{"compound": "Sc4SbS3", "space_group": "P6_3/mmc, hexagonal", "method": "r²SCAN+rVV10", "density [g cm⁻³]": 4.31, "decomposition energy ΔE_d (compound minus competing phases) [meV per atom]": 33, "cohesive energy per atom [eV atom⁻¹]": 5.49, "total density of states (TDOS) at E_F [per eV per atom]": 0.52}
{"compound": "D03 Fe3Ge", "system": "+2% biaxial strain in the (110) plane, other dimensions held", "expt.": "unstrained Fe3Ge (Fm-3m): saturation moment per atom = 1.323 μB (saturation magnetisation)", "method": "DFT (PBEsol)", "total magnetic moment per atom [μB/atom]": 1.35}
{"compound": "AgZn2F6", "space_group": "P42/mnm", "method": "DFT (r2SCAN)", "remark": "has imaginary modes", "lowest phonon frequency ω_min (imaginary shown as negative) [cm-1]": -87, "max. phonon frequency [cm-1]": 515}
{"compound": "Li4Ni2OF7", "space_group": "Cm", "method": "r²SCAN+U", "energy above the hull (EAH) [meV per atom]": 81, "density [g cm⁻³]": 3.44}
{"compound": "BeZnCd4S6", "space_group": "Cm, monoclinic", "method": "DFT (r2SCAN)", "lowest q = 0 optical phonon frequency ν_opt (minus sign if imaginary) [cm-1]": 51.22, "direction-averaged optical dielectric constant": 5.388, "polarization-averaged long-wavelength refractive index": 2.321}
{"compound": "VCrGe2", "space_group": "Pnma, orthorhombic", "system": "no spin", "method": "DFT (r2SCAN)", "volume [Å3/atom]": 14.7}
{"compound": "BaPdPt2", "space_group": "P6_3/mmc, hexagonal", "system": "pH: 7", "method": "a Pourbaix diagram (r²SCAN, with tabulated energies of ions and oxides)", "Pourbaix decomposition energy at pH 7 and 1.23 V [eV atom⁻¹]": 1.96, "fraction of non-O, non-H atoms dissolved or released as gas at pH 7 and 1.23 V [%]": 25, "V(O-containing solid products)/V(parent) at pH 7, E = 1.23 V": 1.1}
{"compound": "KB5O6(OH)4·2H2O", "space_group": "Aea2, orthorhombic", "system": "positive charge carriers (holes)", "method": "HSE06 + spin-orbit coupling", "remark": "The holes are so heavy that they may hop rather than move in bands, which the calculation assumes", "thermoelectric power at 900 K and a carrier density of 1e+18 cm⁻³ [μV/K]": 786, "thermoelectric power at 900 K and a carrier density of 1e+19 cm⁻³ [μV/K]": 588, "thermoelectric power at 900 K and a carrier density of 1e+20 cm⁻³ [μV/K]": 389, "thermoelectric power at 900 K and a carrier density of 1e+21 cm⁻³ [μV/K]": 189}
{"compound": "Cu3Mn3O8", "space_group": "R-3m, rhombohedral", "method": "r²SCAN+U", "magnetic moment on the manganese atom [Bohr magnetons]": 3.14}
{"compound": "AgRhSe2", "space_group": "R-3m, rhombohedral", "method": "DFT (PBEsol)", "volume [Å3/atom]": 18.7}
{"compound": "La6Co2Ir", "space_group": "P-31m", "method": "r²SCAN+rVV10", "single-crystal elastic constant C11 [GPa]": 53.1, "single-crystal elastic constant C12 [GPa]": 23.7, "single-crystal elastic constant C33 [GPa]": 24.6, "single-crystal elastic constant C44 [GPa]": 4.0, "single-crystal elastic constant C15 [GPa]": 3.6}
{"compound": "C12H14N4O6", "space_group": "P-1, triclinic", "method": "r²SCAN+rVV10", "DOS effective mass m_d* of the conduction band [mₑ]": 5.0, "N_c at room temperature [cm^-3]": 2.8e+20, "E_CB2 − E_CB1 [eV]": 0.15, "m_h [mₑ]": 5.2, "density of states effective mass of holes [mₑ]": 8.1, "N_V (300 K) [cm^-3]": 5.8e+20}
{"compound": "Eu3Al2P4", "space_group": "C2/c, monoclinic", "method": "DFT (r2SCAN)", "minimum aluminum–phosphorus bond distance d_min [Å]": 2.37, "minimum europium–phosphorus bond distance d_min [Å]": 2.93}
{"compound": "Bi2MgHfO6", "space_group": "R3, rhombohedral", "method": "DFT (r2SCAN)", "powder d_eff [pm/V]": 8.71, "maximum SHG coefficient d for parallel pump and harmonic polarizations [pm/V]": 12.0, "nonlinear optical Miller delta δ_M [pm/V]": 0.121}
{"compound": "La2NbN3", "space_group": "C2/c, monoclinic", "method": "DFT (r2SCAN)", "plasma frequency [eV]": 1.59, "v_F,rms [×10⁵ m/s]": 2.86, "product of resistivity and mean free path [×10⁻¹⁶ Ω m²]": 61.3, "smallest principal plasma frequency [eV]": 0.97, "largest principal value of ω_p [eV]": 1.92, "best-axis ρλ [×10⁻¹⁶ Ω m²]": 43.4}
{"compound": "Cu2AuAl", "space_group": "P4/mmm", "system": "on the lattice of Pd2AuAl", "method": "SCAN", "N(E) within ~0.2 eV of E_F [states/eV per atom]": 0.268, "⟨v_F⟩ [10⁵ m/s]": 9.205}
{"compound": "Nb3Te2", "space_group": "I4/mmm, tetragonal", "method": "r²SCAN+rVV10", "density [g cm⁻³]": 7.84, "decomposition energy ΔE_d (compound minus competing phases) [meV per atom]": -1, "cohesive energy per atom [eV atom⁻¹]": 5.44, "total density of states (TDOS) at E_F [per eV per atom]": 0.51}
{"compound": "YCoTeO6", "space_group": "P-31c, trigonal", "method": "r²SCAN+U", "static ε_r": 11.9}
{"compound": "enargite-type Cu3SbS4", "system": "F_S center, site 2a at 0 0.83 0.11, in the growth that favours it most", "method": "r²SCAN with HSE06 band edges", "remark": "further charges may be stable", "E_form at the VBM (q = -1) [eV]": 1.21}
{"compound": "Tl2MnBr4", "space_group": "P21/m", "method": "r²SCAN+U+rVV10", "magnitude of the Mn spin magnetic moment with spin-orbit coupling [Bohr magnetons]": 4.38}
{"compound": "Na2NiO2", "space_group": "P-3m1, trigonal", "method": "vdW-DF", "remark": "without LO-TO splitting", "ω_max(Γ) [cm-1]": 402}
{"compound": "BaDy2CoO5", "space_group": "Immm, orthorhombic", "method": "r²SCAN+U", "energy separation to the next valence band of the same spin [eV]": 0.17}
{"compound": "BaSrMgAsP (1 0 0) surface", "space_group": "Cmc2_1, orthorhombic", "system": "top layer BaSrMgAsP, then BaSrMgAsP, from the bulk band edges", "method": "r²SCAN+rVV10", "VBM depth below vacuum [eV]": 3.71}
{"compound": "B2 cobalt monoaluminide", "system": "+1% biaxial strain in the (111) plane", "method": "hybrid DFT (HSE06)", "remark": "without LO-TO splitting", "ω_max(Γ) [cm-1]": 346}
{"compound": "RbCuPaS3", "space_group": "Cmcm, orthorhombic", "method": "r²SCAN+rVV10", "electric field gradient (EFG) V_zz at rubidium nuclei [×10²¹ V/m²]": -1.92, "asymmetry parameter η of the Rb EFG tensor": 0.92, "Rb quadrupolar coupling magnitude [MHz]": 6.21, "Rb NQR frequency ν_NQR (highest line) [MHz]": 3.52, "electric field gradient (EFG) V_zz at copper nuclei [×10²¹ V/m²]": -0.71, "asymmetry parameter η of the Cu EFG tensor": 0.70}
{"compound": "Ca2ZnCrN4 (1 1 0) surface", "space_group": "Pmn2_1, orthorhombic", "system": "top layer Zn, then N", "method": "DFT (r2SCAN)", "tensile surface stress τ averaged over in-plane directions [N/m]": 0.2}
{"compound": "GaAl4P5", "space_group": "Imm2", "method": "r²SCAN + spin-orbit coupling", "undoped Seebeck coefficient at 900 K in the density-of-states scattering model [μV/K]": -774}
{"compound": "Ge2AsTe4", "space_group": "C2/m", "method": "r²SCAN+rVV10", "average imaginary part of the interband relative permittivity (800–2500 nm)": 29}
{"compound": "Ca5C4S", "space_group": "Cm, monoclinic", "method": "DFT (r2SCAN)", "μ_0M_s [T]": 0.022, "spin polarisation at the Fermi level [%]": -18}
{"compound": "Zr3Pd4Zn2", "space_group": "C2/m", "method": "DFT (r2SCAN)", "minimum palladium–zinc bond distance d_min [Å]": 2.55, "minimum zirconium–palladium bond distance d_min [Å]": 2.74}
{"compound": "Hf5Mn4Cu", "space_group": "P4/mmm, tetragonal", "method": "MACE-MPA-0 (machine-learned potential)", "G_H [GPa]": 70.02, "E_Hill [GPa]": 176.5, "C11 [GPa]": 227.6, "C12 [GPa]": 67.12, "C13 [GPa]": 77.76, "C33 [GPa]": 204.6}
{"compound": "Zr3Ni4Ge4", "space_group": "Immm", "system": "holes", "method": "HSE06 + spin-orbit coupling", "(S²σ/τ)_max at room temperature [×10¹⁰ W/(m K² s)]": 4.5, "(S²σ/τ)_max at T = 600 K [×10¹⁰ W/(m K² s)]": 8.7, "(S²σ/τ)_max at T = 900 K [×10¹⁰ W/(m K² s)]": 8.6}